Calculated properties

KCo2Se2 (I4/mmm) | r2SCAN | largest spin moment within a sphere 2.06 μB; vs lab value: ordered moment 0.72 μB (single crystal, for Co, SQUID-VSM magnetisation)
Gd$_2$Ge$_2$O$_7$ (P4$_1$2$_1$2, tetragonal), ion: Cu, by: interstitial, directions: 1 | r²SCAN (on a learned potential's structures, which DFT didn't relax again where its forces were small, with any size correction from that potential's own relaxations) | migration barrier for interstitial Cu along the easiest path 1.22 eV